Calculated properties

r2SCAN run on NbTaC in P3m1 finished: lowest zone-center optical phonon frequency (negative if imaginary) = 143.9 cm-1
r2SCAN run on rocksalt silver chloride in Fm-3m finished: hole effective mass (harmonic mean over directions) = 0.713 m0
PBE run on Gd4ZnAl in Pmc21 finished: atomic volume = 26.9 Å^3/atom
BLYP run on NbTaAsP in Pc, (010) facet, 9.6 Å film (remark: doubtful: it includes the strain energy of another functional's geometry) finished: specific surface energy = 1.33 J/m^2
r2SCAN run on PbGaRh2 in P63/mmc finished: bulk elastic modulus = 144 GPa
r2SCAN run on Tl4SiO4 (thallium orthosilicate) in P42/n finished: theoretical density = 7.55 g cm⁻³, ΔE vs. competing phases = 74 meV/atom, energy of cohesion = 4.17 eV/atom
TASK run on hexagonal Li3Sb in P63/mmc finished: theoretical Eg = 1.51 eV; vs measured: band gap 1.0 eV (α, Na3As type, thermal gap, approximate)
SCAN run on Si7C in P-43m finished: D(E) averaged from about 0.4 eV below to about 0.4 eV above EF = 0.051 states/eV per atom
PBEsol run on AlB2-type hafnium diboride in P6/mmm finished: D(E) averaged from about 0.4 eV below to about 0.4 eV above EF = 0.092 states/eV per atom, G_VRH = 256.9 GPa, polycrystalline Young's modulus (Hill) = 583.0 GPa, C11 = 628.8 GPa, C12 = 64.74 GPa, C13 = 134.3 GPa; vs measured: shear modulus 228 GPa, Young's modulus 500 GPa (polycrystal)
r2SCAN run on KScTe2 in R-3m finished: ε(0) = 14.1
HSE06 run on NaBC2O6 in I-42d finished: theoretical Eg = 6.64 eV
HSE06 run on Cu5NaSe3 in P4/nmm finished: net magnetization = 0.00 μB per atom
r2SCAN run on AlZr4As in P4/mcc finished: net magnetization = 0.00 μB per atom
HSE06 run on orthorhombic Cu2BaS2 finished: theoretical smallest direct gap = 2.07 eV; vs measured: band gap 2.3 eV (α)
r2SCAN run on Sc3SnC in Pm-3m finished: smallest eigenvalue of the plasma frequency tensor = 3.01 eV, α_sol (flat surface) = 55 %, −Re(ε)/Im(ε) at a wavelength of 633 nm = 0.00, reflectance at 633 nm = 47 %, daylight transmittance at a film thickness of 10 nm = 27 %, ΔR between polarizations at 633 nm = 0 points
HSE06 run on GaTmO3 in P63/mmc (remark: 4f levels left out) finished: theoretical Eg = 4.54 eV
PW91 run on MoTiGe in P3m1 finished: D(E) averaged from about 0.2 eV below to about 0.2 eV above EF = 0.680 states/eV per atom, average vF = 2.802 10⁵ m/s
PBEsol run on TiRuAgGa in I-4m2 finished: lowest zone-center optical phonon frequency (negative if imaginary) = 103.7 cm-1
PBEsol run on half-Heusler PtHfGe, +2% biaxial strain in the (110) plane, other dimensions held finished: theoretical Eg = 0.83 eV
MS2 run on NaH in Fm-3m finished: effective mass of electrons = 0.48 m0
r2SCAN run on RaLiF3 in Pm-3m finished: formation energy from the elements = -3.73 eV/atom
PBE run on Ta2SnSe4 in R3m finished: theoretical density = 7.91 g cm⁻³, ΔE vs. competing phases = 18 meV/atom, energy of cohesion = 4.99 eV/atom, DOS at the Fermi level = 0.68 per eV per atom
PBEsol run on Al3ScO6 in P1 finished: formation energy from the elements = -3.06 eV/atom
r2SCAN+U run on Sr5Mn2O9 in Imm2 finished: atomic volume = 13.9 Å^3/atom